Experimentally, CsO3I (R3m) has c = 8.087 Å. We ran r²SCAN on CsO3I in R3m (remark: doubtful) and found that its mean nearest-neighbour distance is 2.094 Å and its c is 8.089 Å.
When a sheet of La2PbI2 in P-3m1, no. 164 (thickness of 2 layers) is calculated with r²SCAN+rVV10, the cleavage energy E_cl is 0.19 J m⁻².
When LaAu3Ga2 in C2/m, no. 12 is calculated with r²SCAN, the shortest Au–Ga bond length is 2.52 Å and the shortest La–Au bond length is 3.25 Å.
When La3BSe6 in Cmc21 is calculated with r²SCAN+rVV10 shifted to the HSE06 gap, the refractive index along the a axis at 589 nm is 2.82, the refractive index for 589 nm light polarised parallel to the b-axis is 2.74 and the refractive index at 589 nm for light polarized along c is 2.85.
When Mg2InSbO6 in R3 is calculated with r²SCAN, the frequency ω of the strongest infrared-active mode is 494 cm^-1, the integrated molar absorption coefficient of the strongest IR band is 1523 km/mol, the total integrated IR intensity is 6648 km/mol and the max. polar LO freq. is 729 cm^-1.
When CsZn4SbO7 in P6_3mc, no. 186 is calculated with HSE, the calculated smallest valence-to-conduction band separation at the same k-point is 2.77 eV, the calculated electronic band gap E_g with SOC included is 2.74 eV and the calculated lowest direct energy gap with spin–orbit effects is 2.75 eV.
We ran r²SCAN+rVV10 on Cs2CuNbSe4 in Fddd, no. 70 and found that its shortest Nb–Se bond length is 2.41 Å, its shortest Cu–Se bond length is 2.44 Å and its shortest Cs–Se bond length is 3.66 Å.
We ran r²SCAN+U on Sr3Cr(BO3)3 in R-3, no. 148 and found that its number of electrons in occupied 3d states per Cr atom is 4.1, its centroid of the occupied Cr 3d PDOS (E_VBM = 0) is -2.01 eV, its number of electrons in occupied 2p states per B atom is 1.0, its centroid of the occupied B 2p PDOS (E_VBM = 0) is -4.82 eV, its number of electrons in occupied 2p states per O atom is 5.1 and its centroid of the occupied O 2p PDOS (E_VBM = 0) is -3.07 eV.
When Sb on Ge's site in Sr2GeSe4 in Ama2 is calculated with r²SCAN+rVV10 with HSE06 band edges, the (1+/0) defect level above the top of the valence band is 1.70 eV, the (1+/0) defect level below the bottom of the conduction band is 1.00 eV, the (0/1−) defect level above the top of the valence band is 1.95 eV and the (0/1−) defect level below the bottom of the conduction band is 0.75 eV.
We ran r²SCAN on Lu5Si3 in P6_3/mcm, no. 193 and found that its Fermi-level DOS projected onto Lu 5d orbitals (per eV per Lu atom) is 0.62, its Fermi-level DOS projected onto Lu 4f orbitals (per eV per Lu atom) is 0.002 and its Fermi-level DOS projected onto Si 3p orbitals (per eV per Si atom) is 0.084.
When Cs2ReBrCl5 in I4mm, no. 107 is calculated with r²SCAN+rVV10, the principal component of the electric field gradient at the cesium site is -1.13 ×10²¹ V/m², the η_Q(Cs) is 0.20, the absolute value of the nuclear quadrupole coupling constant of cesium is 0.093 MHz, the frequency of the uppermost Cs NQR line is 0.020 MHz, the principal component of the electric field gradient at the rhenium site is 3.01 ×10²¹ V/m² and the η_Q(Re) is 0.00.
We ran r²SCAN+U+rVV10 on MnCl2 in P-3m1, no. 164 and found that its spacing between the uppermost valence band and the next one of like spin is 0.00 eV.